{"formula": "orthorhombic YNiGe", "sg": "Pnma, No. 62", "xc": "r2SCAN, at 300 K with vibrations", "equilibrium volume at room temperature (r2SCAN + phonons) [Å3/atom]": 17.85}
{"formula": "TiO", "sg": "P-62m", "measured": "TiO (Fm-3m): volume 9.11 Å³/atom (diffraction)", "xc": "r2SCAN, at 300 K with vibrations", "equilibrium volume at room temperature (r2SCAN + phonons) [Å3/atom]": 10.37}
{"formula": "rhombohedral Zr₃NbC₄", "sg": "R3̄m, No. 166", "xc": "r2SCAN, at 300 K with vibrations", "equilibrium volume at room temperature (r2SCAN + phonons) [Å3/atom]": 12.68}